The electron affinity of the osmium atom is 1.08 eV. The electron affinity of thorium is 0.61 eV. For iodine, the electron affinity is 3.06 eV. Hydrogen has an electron affinity of 0.75 eV. For chlorine, the electron affinity is 3.61 eV. The electron affinity of europium is 0.12 eV.